Pd₂PtSn₄ (C2/m) by LDA (remark: doubtful: it includes the strain energy of another functional's geometry) → enthalpy of formation -0.52 eV/atom
In2TaNbO8 (P2), -0.75% biaxial strain in the (010) plane by PBEsol → lowest ω_opt(Γ) (< 0 if imaginary) 111.8 cm⁻¹, relative permittivity ε_r (electronic contribution, averaged over directions) 5.131, long-wavelength index of refraction (isotropic average) 2.265
C₁₂H₂₁N₂NaS (P1̄), electrons by HSE06 with spin–orbit coupling (remark: The electrons are so heavy that they may hop rather than move in bands, which the calculation assumes) → S (300 K, doping 1e+18 cm⁻³) -701 μV/K, S (300 K, doping 1e+19 cm⁻³) -503 μV/K, S (300 K, doping 1e+20 cm⁻³) -303 μV/K, S (300 K, doping 1e+21 cm⁻³) -90 μV/K
HfCr6P4 (P-6m2), Sb substituting for P (6-fold site), 1 in 12 by r2SCAN (remark: doubtful) → DOS within ~0.4 eV of E_F 0.586 states/eV per atom, spin polarisation in the vicinity of the Fermi level -6.41 %, net spin magnetisation per cell 10.09 Bohr magnetons, largest single-site spin moment (m_max) 2.679 Bohr magnetons
CdZnTe₂(001) contacted by titanium digermanide by r2SCAN → energy per unit interface area 0.907 J/m²
GdCu₄Ag (F4̄3m) by r2SCAN → average phonon frequency of the Gd atoms 111 cm⁻¹, average phonon frequency of the Cu atoms 155 cm⁻¹, average phonon frequency of the Ag atoms 98 cm⁻¹
Y₃Sc₂Sn₃ (P6₃/mcm) by r2SCAN → elastic tensor component C11 155 GPa, elastic tensor component C12 50.4 GPa, elastic tensor component C13 23.9 GPa, elastic tensor component C33 135 GPa, elastic tensor component C44 45.9 GPa
KAgAl₂Br₈ (P3̄) by r2SCAN+rVV10 shifted to the HSE06 gap → long-wavelength limit of the optical refractive index n_∞ 1.81, electronic part of the relative permittivity (ε_el) 3.26, index of refraction n for 589 nm light 1.84, long-wavelength Δn 0.004, Δn(589 nm) 0.004, Abbe no. 34
Zn₂Ti₃O₈ (P4₃32), Al_Zn defect by r2SCAN with HSE06 band edges (remark: further charges may be stable) → (+/0) thermodynamic transition level above the valence band edge 4.02 eV, (+/0) thermodynamic transition level below the conduction band edge 0.39 eV
CaV₂O₆ (C2/m), Hᵢ defect by r2SCAN with HSE06 band edges → (+/0) thermodynamic transition level above the valence band edge 2.97 eV, (+/0) thermodynamic transition level below the conduction band edge 1.54 eV
R-3c GaBO3(10-14) on Pnma GeS(100) by r2SCAN+rVV10 with HSE06 band edges → valence band offset of the film with respect to the substrate -4.06 eV, conduction band offset of the film with respect to the substrate 0.56 eV
Ca₃GaO (Pm3̄m) by r2SCAN → enthalpy of formation -1.52 eV/atom
Cu₂NiF₆ (C2/m) by r2SCAN+U → average volume per atom 11.2 Å³ per atom
Ba₂Hf₃O₈ (C2/m) by a fit to the RPA's screening (on r2SCAN's bands) → screening wave vector 1.37 Å⁻¹
TlMgPO4·6H2O (Pmn21) by r2SCAN+rVV10 → rigid-layer exfoliation energy 216.0 meV/Å^2, d_interlayer (bulk) 6.09 Å, nearest atom-pair distance across the interlayer gap 1.59 Å
SnV₂O₆ (P3̄1m) by r2SCAN → enthalpy of formation -2.33 eV/atom
CoNiIr (Cmcm) by r2SCAN with spin–orbit coupling → Ni orbital moment for magnetization along the a axis 0.039 Bohr magnetons, μ_orb of Co (spins ∥ b) 0.098 Bohr magnetons, μ_orb of Ni (spins ∥ b) 0.052 Bohr magnetons
SrCuV₂O₇ (Pnma), (100)-oriented surface, O termination above O and V, from the bulk band edges by r2SCAN → surface electron affinity χ 7.14 eV
Pb₂PtO₆ (Pnnm) by HSE06 → calculated band gap 0.96 eV
CaAg₂SiSe₄ (I222), Si_Se defect, in the growth regime where the defect forms most readily by r2SCAN+rVV10 with HSE06 band edges (remark: further charges may be stable) → charge-state -1 formation energy (E_F at the VB maximum) 2.73 eV, charge-state -2 formation energy (E_F at the VB maximum) 2.94 eV
Sc₂S₂Te (Immm), biaxial ε_∥ = +3%, (100) plane by r2SCAN → lowest ω_opt(Γ) (< 0 if imaginary) 55.05 cm⁻¹, relative permittivity ε_r (electronic contribution, averaged over directions) 8.496, long-wavelength index of refraction (isotropic average) 2.915
C6F4S4 (P21/c) by r2SCAN+D3(BJ) → calculated smallest direct gap 0.983 eV
C9H6N2S (P-1) by r2SCAN+rVV10 shifted to the HSE06 gap → n(589 nm) at 40° from the a axis 1.59, refractive index at 589 nm in a direction 41° from the b axis 2.03, refractive index n_c at 589 nm 2.93
TaNO (C2/m) by M06-HF → calculated band gap 8.90 eV [lab value: optical gap = 2.15 eV (roughly, at an unstated temperature)]